Al3As4Ga (P-43m), C replacing As, at the chemical potential limit most favorable to the defect | r2SCAN with HSE06 band edges | formation energy with Fermi level at valence band top (charge 0): 2.10 eV | formation energy with Fermi level at valence band top (charge -1): 2.18 eV
Al5P3Sb2 (Imm2) | r2SCAN | hole mass (harmonic mean over directions): 0.312 m_e
K2P2S6 (Immm) | r2SCAN+rVV10 shifted to the HSE06 gap | calculated onset above band gap: 0.28 eV | onset of direct absorption at 10 per μm: 3.57 eV | direct absorption at 589 nm: 0.00 per μm | efficiency of an ideal solar cell 0.5 μm thick by direct absorption: 6.0 %
Y6P3TeSe2 (C2/m) | r2SCAN | mean Bader charge (Y): 1.78 e | mean Bader charge (P): -2.08 e | mean Bader charge (Te): -1.42 e | mean Bader charge (Se): -1.50 e
Al3NP2 (P3m1) | PBEsol+D3 | calculated gap between filled and empty levels: 0.186 eV
Fe6Ge6Ti (P6/mmm) | r2SCAN | states at the Fermi level per eV per atom of its element (Ti 3d): 0.69 | states at the Fermi level per eV per atom of its element (Fe 3d): 0.15 | states at the Fermi level per eV per atom of its element (Ge 4s): 0.011 | states at the Fermi level per eV per atom of its element (Ge 4p): 0.053
Pt3Rb2Se6U (Fmmm) | HSE06 | calculated band gap: 1.76 eV
F18Sb3Tl (P-3) | r2SCAN+rVV10 | volume: 14.4 Å³/atom [experiment: volume = 14.98 Å³/atom (200 K, diffraction)]
Ag6CaGe2 (P4/mmm), keeping the CaAg6Sn2 lattice | PBEsol | bulk modulus: 47 GPa
C11H11IN2O2 (P-1) | r2SCAN+rVV10 shifted to the HSE06 gap | calculated onset above band gap: 0.05 eV | onset of direct absorption at 10 per μm: 2.81 eV | direct absorption at 589 nm: 0.00 per μm | efficiency of an ideal solar cell 0.5 μm thick by direct absorption: 7.7 %
Br2I2Ta (Immm) | r2SCAN+rVV10 | distance to the next valence band: 0.40 eV
covellite CuS (P63/mmc), electrons | r2SCAN + SOC (remark: The undoped crystal's own electrons and holes change the coefficient by 10 μV/K or more up to 10²¹ per cm³ at 300 K, up to 10²¹ at 600 K and up to 10²¹ at 900 K, and the second set's often at heavier doping and lower temperature too. Those values, of which some even have their sign reversed, hang on the overlap, and on giving electrons and holes the same relaxation time. r2SCAN can close a real gap. HSE06 gives these bands no gap) | Seebeck coefficient at 300 K (doping 1e+18 per cm³): 8 μV/K | Seebeck coefficient at 300 K (doping 1e+19 per cm³): 8 μV/K | Seebeck coefficient at 300 K (doping 1e+20 per cm³): 8 μV/K | Seebeck coefficient at 300 K (doping 1e+21 per cm³): 9 μV/K
ClLa3O4 (P4/mmm) | PET-MAD-S 1.6 (machine-learned potential) | lowest optical phonon at the zone centre (negative if imaginary): 40.61 cm⁻¹
Al3Ca3MnSi2 (P-62m) | r2SCAN | volume: 20.5 Å³/atom
Cl7Tl4V (C2/m) | r2SCAN+U+rVV10 | magnetic moment: 0.00 μB/atom
Ge5SSe4 (R3m) | r2SCAN+rVV10 | density: 5.26 g/cm³ | energy above competing phases: 66 meV/atom | cohesive energy: 3.61 eV/atom
C6H4CuN2O10 (C2/c) | r2SCAN+U+rVV10 | magnetisation: 0.053 T
IrCu3Zn (P21/m) | r2SCAN | states at the Fermi level: 0.40 per eV per atom
Al2AuLaRh (P4/nmm) | r2SCAN | bulk modulus: 110 GPa
CdGe2Tm2 (P4/mbm), (301) slab | r2SCAN | surface energy: 1.22 J/m2
Br5LiNa2Sr (Cmc2_1) | HSE06 | calculated least direct gap: 5.07 eV | calculated band gap with spin-orbit coupling: 4.95 eV | calculated least direct gap with spin-orbit coupling: 4.95 eV
Cu2V6O15 (P-1), (011) surface, ending in 2 O over 2 Cu | r2SCAN | outer atoms move out from slab middle (O): 0.25 Å
cubic perovskite F3HgRb | r2SCAN | nearest neighbours (Hg–F): 2.27 Å | nearest neighbours (Rb–F): 3.21 Å
Sr2BiTaO6 (P4mm) | r2SCAN | electron mass (in the ab plane): 1.4 m_e | electron mass (along c): 0.90 m_e
C2NbY2 (C2/c) | r2SCAN | shear modulus: 84.6 GPa | Young's modulus: 205 GPa | Poisson ratio: 0.21 | density: 5.60 g/cm³ | hydrostatic bulk modulus: 116 GPa | universal anisotropy index: 0.30
3C-SiC (F-43m), Be on Si's site | r2SCAN with HSE06 band edges (remark: further charges may be stable) | emission width at 300 K (hole capture at charge -2): 0.34 eV
Ti2OsPtSb2 (I-42d) | r2SCAN | electron effective mass: 0.81 m_e
CaGaN (P4_2/mmc) | LDA | density of states within about 0.2 eV of the Fermi level: 0.330 states/eV per atom
Y3Rh3In2Sn (Amm2) | r2SCAN | wavelength (dip in reflectance): 620 nm | reflectance (dip in reflectance): 43 %
C10H20CaN2O8S2 (P-1) | HSE06 | electronic permittivity: 2.44 | refractive index: 1.56 | birefringence: 0.122 | reflectance below the gap: 0.048 | electronic polarisability: 30.0 Å³ per formula unit
Cs2TlFeO4 (I-4) | r2SCAN+U | distance to the next valence band of its spin: 0.12 eV
cubic antiperovskite AlLa3N | r2SCAN | share of the positive part of the expansion at 300 K that modes with a negative Grüneisen parameter cancel, by r2SCAN: 3 % | mean linear thermal expansion at 300 K in the full quasi-harmonic approximation by r2SCAN: 8.2 10⁻⁶/K